At the SCAN level, chalcopyrite ZnSnAs2 (I-42d) shows an elastic constant C33 of 95.3 GPa, an elastic constant C44 of 46.7 GPa and an elastic constant C66 of 46.3 GPa.

Measurements on Fe3Al (Fm-3m) find a C44 of 138 GPa (sound velocities). At the revPBE level, Fe3Al intermetallic (Fm-3m) shows an elastic constant C33 of 161 GPa, an elastic constant C44 of 132 GPa and an elastic constant C66 of 132 GPa.

According to r2SCAN0, galenobismutite (Bi2PbS4) (remark: it relaxed far from the starting structure) has an elastic constant C33 of 72.9 GPa, an elastic constant C44 of 31.0 GPa and an elastic constant C66 of 14.5 GPa.

According to PBEsol, the lanthanum copper gold germanide LaCuAuGe2 (I-4m2) has an elastic constant C33 of 172.8 GPa, an elastic constant C44 of 35.65 GPa, a Drude plasma energy (mean over directions) of 4.545 eV, a Drude plasma energy (in the basal plane) of 4.586 eV, a Drude plasma energy (along c) of 4.461 eV and a resistivity times mean free path, ρλ (mean over directions) of 17.79 10⁻¹⁶ Ω m².